As measured, RbF (Fm-3m) has a longitudinal speed of sound of 3.416 km/s (rock salt, 295 K, Hill average of single-crystal constants, ultrasonic pulse), a transverse speed of sound of 1.82 km/s (rock salt, polycrystal) and a Debye temperature of 221 K (rocksalt, calorimetric, low-temperature limit). We ran PBEsol on B1 RbF and found that its longitudinal sound velocity vl (polycrystalline) is 3.503 km s⁻¹, its transverse wave speed cT in a polycrystalline solid is 1.917 km s⁻¹ and its Debye temperature ΘD from the average sound velocity is 226.9 K.
In the lab, Mo (Im-3m) at ambient pressure shows a transverse speed of sound of 3500 m/s (polycrystal) and a Debye temperature of 450 K (compiled low-temperature limit). In the lab, Mo (bcc, Im-3m) at ambient pressure shows a longitudinal speed of sound of 6250 m/s. We ran PET-OMAD-S (machine-learned potential) on bcc Mo (at 2.5 GPa) and found that its longitudinal sound velocity vl (polycrystalline) is 6.136 km s⁻¹, its transverse wave speed cT in a polycrystalline solid is 3.008 km s⁻¹ and its Debye temperature ΘD from the average sound velocity is 406.1 K.
Experimentally, CoSi (B20, P213) at ambient pressure has a Debye temperature of 625 K (from elastic constants). When B20 CoSi (space group P213) (at 4.5 GPa) is calculated with PET-OMAD-S (machine-learned potential), the longitudinal sound velocity vl (polycrystalline) is 7.718 km s⁻¹, the transverse wave speed cT in a polycrystalline solid is 4.272 km s⁻¹ and the Debye temperature ΘD from the average sound velocity is 650.4 K.
We ran PET-OMAD-S (machine-learned potential) on SnSi3C4 (space group P-43m, cubic) and found that its longitudinal sound velocity vl (polycrystalline) is 9.235 km s⁻¹, its transverse wave speed cT in a polycrystalline solid is 5.667 km s⁻¹ and its Debye temperature ΘD from the average sound velocity is 823.3 K.
In the lab, Hf (P63/mmc) shows a longitudinal speed of sound of 3671 m/s. In the lab, Hf (hcp, P63/mmc) shows a transverse speed of sound of 2000 m/s, or 2 km/s. In the lab, Hf (hex, P63/mmc) shows a Debye temperature of 252 K. We ran PET-OMAD-S (machine-learned potential) on Hf (space group Fm-3m, cubic) and found that its longitudinal sound velocity vl (polycrystalline) is 3.309 km s⁻¹, its transverse wave speed cT in a polycrystalline solid is 1.479 km s⁻¹ and its Debye temperature ΘD from the average sound velocity is 178.2 K.
We ran PET-OMAD-S (machine-learned potential) on cubic perovskite RbZnF3 (space group Pm-3m) and found that its longitudinal sound velocity vl (polycrystalline) is 5.078 km s⁻¹, its transverse wave speed cT in a polycrystalline solid is 2.760 km s⁻¹ and its Debye temperature ΘD from the average sound velocity is 381.6 K.
In the lab, InAs (F-43m) shows a longitudinal speed of sound of 4.28 km/s, a transverse speed of sound of 2.35 km/s and a Debye temperature of 249 K (sphalerite, 0 K). When cubic InAs (space group F-43m, cubic) is calculated with PBEsol, the longitudinal sound velocity vl (polycrystalline) is 4.025 km s⁻¹, the transverse wave speed cT in a polycrystalline solid is 2.154 km s⁻¹ and the Debye temperature ΘD from the average sound velocity is 235.1 K.
When B4Sb3P (space group P-43m) is calculated with PBEsol, the longitudinal sound velocity vl (polycrystalline) is 6.605 km s⁻¹, the transverse wave speed cT in a polycrystalline solid is 4.125 km s⁻¹ and the Debye temperature ΘD from the average sound velocity is 535.6 K.